Computed values

Compound	Space group	Case	Theory	Remark	Result	expt.
vertical PbO/W0.25Mo0.75Se2 heterostructure of monolayers	-	-	r2SCAN+rVV10	-	areal binding energy 13.6 meV Å⁻²; interlayer distance 3.65 Å; interfacial dipole -0.205 eV	-
Co8 Ga1 Sc3	R3m	-	r2SCAN meta-GGA	-	bulk resistivity times mean free path along the axis where the product is largest 16.0 ×10⁻¹⁶ Ω m²; transport spin polarization 39 %	-
C4H14F6N2O6P2U2	P21/c	-	r2SCAN+rVV10	-	EFG Vzz (N) -2.48 ×10²¹ V/m²; η of the EFG at N 0.89; magnitude of e²qQ/h at the N site 1.22 MHz; highest NQR transition frequency for N 1.19 MHz; EFG Vzz (P) -1.92 ×10²¹ V/m²; η of the EFG at P 0.40	-
(011) B19 Mg0.5Cd0.5 surface	-	-	r2SCAN meta-GGA	-	work function 3.87 eV	-
amorphous Fe45B30Co25	-	-	r2SCAN meta-GGA	a learned potential made the glass; this method failed its lab check	lattice component of the thermal conductivity at 300 K 0.91 W/m·K	-
As1 Cu1 Sr1	P63/mmc	at 300 K	r2SCAN meta-GGA	-	median heat-carrier MFP 24 nm; median heat-carrier speed 2.4 km/s; median relaxation time of heat-carrying phonons 9.9 ps	-
Mo1 Pt2	Cmcm	-	r2SCAN meta-GGA	-	reflectivity for light of wavelength 450 nm 61 %; reflectivity for light of wavelength 550 nm 61 %; reflectivity for light of wavelength 633 nm 59 %; reflectivity for light of wavelength 650 nm 59 %	-
I1 O6 Rb1 Sn1	P6322	-	r2SCAN meta-GGA	-	ΔE(VB1–VB2) 0.00 eV	-
SrLa5Al8Th2O24	P-4m2	-	r2SCAN meta-GGA	-	bulk modulus B0 202 GPa	-
Y2NiPtO6	P21/c	-	r2SCAN+U	-	G-modulus 72.0 GPa; E-modulus 192 GPa; Poisson coefficient 0.33; calculated density 7.66 g/cc; bulk modulus 188 GPa; universal anisotropy index (5G_V/GR + KV/KR − 6) 0.36	-
Fr1 Ga1 Ge1	P-6m2	-	r2SCAN meta-GGA	-	reflectivity for light of wavelength 450 nm 36 %; reflectivity for light of wavelength 550 nm 29 %; reflectivity for light of wavelength 633 nm 29 %; reflectivity for light of wavelength 650 nm 29 %	-
Mo1 Sn2 Te5	P-1	-	r2SCAN+rVV10	-	calculated density 6.73 g/cc; decomposition energy ΔEd (compound minus competing phases) 17 meV/atom; cohesive energy 3.43 eV atom⁻¹; DOS at EF 0.34 per eV per atom	-
Cu1 Na1 S3 Sn1	P21/m	-	r2SCAN meta-GGA	-	effective electron mass in the b direction 0.23 m₀; conduction-band effective mass at 19° from the a axis 2.4 m₀; electron effective mass at 19° from c* 3.1 m₀	-
V3Ru	Fm-3m	-	r2SCAN meta-GGA	-	wavelength of the reflectance dip 440 nm; reflectance R(λ_dip) 58 %	-
Cu2WSe4	I-42m	-	HSE06 + SOC	-	Seebeck coefficient S of the undoped material at 900 K 578 μV K⁻¹	-
Mn(H2PO4)2·4H2O	P-1	-	r2SCAN+U+rVV10	-	energy above the ground-state hull 0.0 meV/atom; calculated density 2.24 g/cc	-
HfMoN	P4/nmm	-	r2SCAN meta-GGA	-	magnitude of e²qQ/h at the Mo site 1.60 MHz; highest NQR transition frequency for Mo 0.480 MHz; EFG Vzz (N) 1.42 ×10²¹ V/m²; η of the EFG at N 0.00; magnitude of e²qQ/h at the N site 0.701 MHz; highest NQR transition frequency for N 0.526 MHz	-
Co2 Ni1 P6 Si3	C2	+2.4% biaxial strain in the (010) plane	DFT (PBEsol)	-	softest optical mode frequency at q = 0 (negative if unstable) 53.17 cm^-1	-
yttrium oxyfluoride	Pbca	-	r2SCAN meta-GGA	-	calculated density 4.98 g/cc; decomposition energy ΔEd (compound minus competing phases) 14 meV/atom; cohesive energy 6.79 eV atom⁻¹	YOF (phase not stated): density = 5.18 g/cm³
La7Pt5In6Ge3	P-6	-	r2SCAN meta-GGA	-	bulk modulus B0 82 GPa	-
Al3 Co1 Sn2 Zr3	P-62m	-	r2SCAN meta-GGA	-	imaginary part of the interband dielectric function at 0.5 eV 51; imaginary part of the interband dielectric function at 0.75 eV 26; imaginary part of the interband dielectric function at 1 eV 20; imaginary part of the interband dielectric function at 1.25 eV 20; imaginary part of the interband dielectric function at 1.5 eV 29; imaginary part of the interband dielectric function at 2 eV 21	-
In(001)/monolayer MoSSe (Se side down) junction	-	-	r2SCAN+rVV10	-	unrelaxed work of separation W_sep 0.400 J/m^2; interlayer distance 3.267 Å; work function Φ of the contact 4.075 eV; ΔE_vac on adding the sheet 0.972 eV	-
cesium tetrabromomanganate(II)	I4/mmm	-	DFT (PBEsol)	not the ground state	atomic volume 35.5 Å^3/atom	Cs2MnBr4 (Pnma): volume = 38.27 Å³/atom (diffraction)
hexagonal Na3Sb	P63/mmc	-	r2SCAN+rVV10	-	bulk modulus divided by modulus of rigidity 1.51; compressional wave velocity 3.86 km/s; shear wave velocity 2.29 km/s; average speed of sound 2.54 km/s; characteristic Debye temperature Θ 246 K; minimum lattice thermal conductivity 0.50 W/m·K	-
Au2 Bi1 Sr2	Immm	-	r2SCAN+rVV10	-	⟨q_Bader⟩(Sr) 1.39 e; ⟨q_Bader⟩(Au) -1.04 e; ⟨q_Bader⟩(Bi) -0.70 e	-
Cu1 Sc2 Zn1	P4/mmm	-	r2SCAN meta-GGA	-	bulk resistivity times mean free path along the axis where the product is largest 11.6 ×10⁻¹⁶ Ω m²	-
Y3PdPt2In3	P-62m	-	r2SCAN meta-GGA	-	Drude plasma frequency 4.0 eV; Fermi velocity vF (rms) 0.40 ×10⁶ m/s; ω_log 12 meV; λ-weighted rms phonon frequency √⟨ω²⟩ 14 meV; EPC constant λ × second moment of the phonon energy ⟨ω²⟩ 130 meV²; λ-weighted median phonon energy 13 meV	-
Bi2 Ga4 O9	Pbam	-	r2SCAN, with the LDA for the positron	-	bulk positron lifetime 183 ps	-
RbZnMnCl5	C2/c	-	r2SCAN+U+rVV10 shifted to the HSE06 gap	-	long-wavelength refractive index 1.72; optical dielectric constant 2.95; real refractive index (589 nm) 1.74; zero-frequency electronic birefringence Δn(0) 0.028; Δn(589 nm) 0.031; V-number 40	-
ordered Sb2Te1.5Se1.5	Cm	-	HSE06 hybrid DFT	-	computed bandgap energy 0.31 eV	Sb2Te1.5Se1.5 (alloy): optical gap = 0.09 eV (optical properties)
rhombohedral BiAlO3	R3c	electrons	PBEsol on HSE06 bands + SOC	The mobility isn't shown to be converged with the carriers' mesh of wavevectors; The power factor isn't converged with the carriers' mesh of wavevectors	300 K effective density of states of the band 3.6 ×10¹⁹ per cm³; model-predicted Seebeck coefficient α at a doping level of 1e18 cm⁻³ and T = 300 K -440 μV K⁻¹; modeled maximum power factor at 300 K 7.1 μW/(cm K²); optical dielectric constant 5.20; static dielectric constant ε0 37.9; ħω_max 90 meV	-
As2 B3 Ga1 N2	Pmm2	-	r2SCAN+D3(BJ)	-	computed Eg (direct) 0.329 eV	-